DFT results

crystal  space group  case  measured  functional  remark  result
Sr3CuZnSb3  R3  -  -  DFT (PBE)  -  formation energy -0.74 eV per atom
cubic gallium(III) phosphide  -  -  electronic permittivity 9.1 (300 K), refractive index 3.37 (sphalerite)  DFT (PBEsol)  -  direction-averaged optical dielectric constant 10.64; long-wavelength refractive index n∞ averaged over polarisation directions 3.261; birefringence Δn (ne − no) 0.000
PbSe  Cmcm  sheet, 4 layers  -  rev-vdW-DF2  -  cleavage energy 0.44 J m-2
Mg2ScSbO6  R3  -  -  r2SCAN meta-GGA  -  atomic volume 11.0 Å³ per atom
KBa2SbO  P4/mmm  -  -  PET-OMAD, quasi-harmonic to first order (on a structure that the potential relaxed and DFT didn't)  -  αL (directional avg., 300 K, ML potential) 34.4 10⁻⁶/K; αa(300 K) from a machine-learned interatomic potential 19.4 10⁻⁶/K; b-axis CTE at 300 K (ML potential) 19.4 10⁻⁶/K; αc (300 K, MLIP) 64.5 10⁻⁶/K
ordered In₀.₅Al₀.₅Sb  P4̄m2  -  -  r²SCAN+rVV10  -  density 5.04 g/cm³; formation energy with respect to competing phases 8 meV atom⁻¹; cohesive energy (E_coh) 3.21 eV per atom
NaO₂ (sodium superoxide)  P2₁/c  -  -  r2SCAN meta-GGA  -  maximum on-site magnetic moment 0.32 Bohr magnetons; spontaneous magnetization 0.29 T
angelellite (Fe₄O₃(AsO₄)₂)  P1̄  -  ordered moment 3.34 μB (for Fe, neutron powder diffraction)  r²SCAN+U  -  maximum on-site magnetic moment 3.79 Bohr magnetons; spontaneous magnetization 0.00 T; E(lowest non-FM order) − E(FM) -213 meV per magnetic atom
Rb₂HfF₆ (rubidium hexafluorohafnate)  P3̄m1  -  -  DD-r²SCANH with spin-orbit coupling  -  DD-r2SCANH minimum direct gap minus fundamental gap 0.00 eV
ZnTe (zinc telluride)  F4̄3m  (110) surface, film thickness 8.7 Å  ZnTe (zincblende, F-43m): surface electron affinity 3.53 eV  DFT-LDA  -  conduction band minimum below the vacuum level 3.27 eV
CaCl₂ (calcium chloride)  Fm3̄m  -  CaCl2 (Pnnm): band gap 10.5 eV (single crystal, XPS and quantum yield)  DFT (PBE)  -  calculated VBM–CBM gap 4.86 eV
lanthanum bismuth tantalum oxide (LaBiTa₂O₈)  P1  -  -  r²SCAN+rVV10  -  formation energy -3.01 eV per atom
AlSb (aluminum antimonide)  F4̄3m  -  formation enthalpy -50.4 kJ/mol (zincblende, 298.15 K), cohesive energy 694 kJ/mol (zincblende, 298 K, atomization enthalpy from thermochemical data)  the RPA on formation and cohesion (on PBE's orbitals)  -  compound formation energy from RPA total energies -0.29 eV per atom; RPA cohesive energy 3.30 eV per atom
Na₂HfO₃ (sodium hafnate)  C2/m  -  -  HSE06 hybrid DFT  -  calculated minimum vertical gap between the valence and conduction bands 6.49 eV
lithium copper sulfide (Li₄Cu₂S₃)  Cmcm  -  -  DD-r²SCANH with spin-orbit coupling  -  calculated VBM–CBM gap 3.50 eV
Li4Mn2AgAs3  Imm2  transition: Curie  -  PBE force theorem, Monte Carlo  -  Curie temperature from the magnetic force theorem 220 K
Y₂CBi  P6₃/mmc  -  -  r2SCAN meta-GGA  -  density 7.26 g/cm³; formation energy with respect to competing phases 61 meV atom⁻¹; cohesive energy (E_coh) 5.27 eV per atom; total density of states (TDOS) at EF 0.29 per eV per atom
cubic boron arsenide  F4̄3m  external pressure of 7.5 GPa  BAs (cubic (zinc blende), F-43m) at ambient pressure: band gap 1.82 eV (single crystal, 300 K, UV-visible absorption)  HSE06@PBE  -  calculated VBM–CBM gap 1.78 eV
Al4SbAs3  I-42m  -  -  GFN1-xTB (tight binding)  -  atomic volume 22.6 Å³ per atom
FeSeBr  Pmn2₁  -  -  r²SCAN+rVV10  -  calculated minimum vertical gap between the valence and conduction bands 0.81 eV
ruthenium antimonide (Ru₂Sb)  Fm3̄m  -  -  r²SCAN+rVV10  -  maximum on-site magnetic moment 0.60 Bohr magnetons; spontaneous magnetization 0.29 T; magnitude of the spin polarization at the Fermi level 49 %; E(lowest non-FM order) − E(FM) 25 meV per magnetic atom
CaZrPt intermetallic  F4̄3m  wavelength: 633, thickness: 10  -  PBEsol, for the best-conducting or the mean polarisation  -  first plasmon energy Ep (best-conducting or mean polarisation) 11.80 eV
potassium chromium silver antimonide (K₄CrAgSb₂)  Pmma  -  -  r2SCAN meta-GGA  -  density 3.35 g/cm³; formation energy with respect to competing phases 81 meV atom⁻¹; cohesive energy (E_coh) 2.24 eV per atom
YBiOS₂  P4/nmm  -  -  r²SCAN+rVV10  -  electron band mass 0.20 m_0
sodium rhodium sulfide (NaRhS₂)  P3̄m1  -  -  r²SCAN+rVV10  -  calculated VBM–CBM gap 1.22 eV
osmium iridium boride (Os₃IrB₄)  Amm2  pH: 7  -  a Pourbaix diagram (r²SCAN, with tabulated energies of ions and oxides)  -  ΔG_pbx (pH 7, 0 V) 1.27 eV per atom; atomic fraction lost to dissolution or gas evolution at pH 7 and 0 V (excluding O and H) 50 %; Pilling–Bedworth ratio for the O-containing solids formed at pH 7 and 0 V 0.0
ordered Cd₀.₅Zn₀.₅Se  R3m  at the lattice parameters of MgZnSe₂  -  DFT (PBE)  without LO-TO splitting  top zone-centre optical mode 217 cm^-1
gamma-MoC  P-6m2  at 5 GPa  -  r2SCAN meta-GGA  -  atomic volume 10.2 Å³ per atom
theta-aluminium oxide  C2/m  -2% (001) biaxial strain  unstrained Al2O3 (θ, C2/m): band gap 7.4 eV  revPBE+D3(BJ)  -  calculated VBM–CBM gap 5.02 eV
Cu₂CdGeO₄  C222  -  -  HSE06 hybrid DFT  -  calculated minimum vertical gap between the valence and conduction bands 1.83 eV; density 4.85 g/cm³; formation energy with respect to competing phases 52 meV atom⁻¹
LuNi₂Ga₂ intermetallic  I4/mmm  -  -  r2SCAN meta-GGA  doubtful  unit cell dimension c 10.01 angstrom
hexagonal lithium phosphide  -  +1% (112̄0) biaxial strain  -  GW (G₀W₀@PBE)  -  calculated VBM–CBM gap 1.45 eV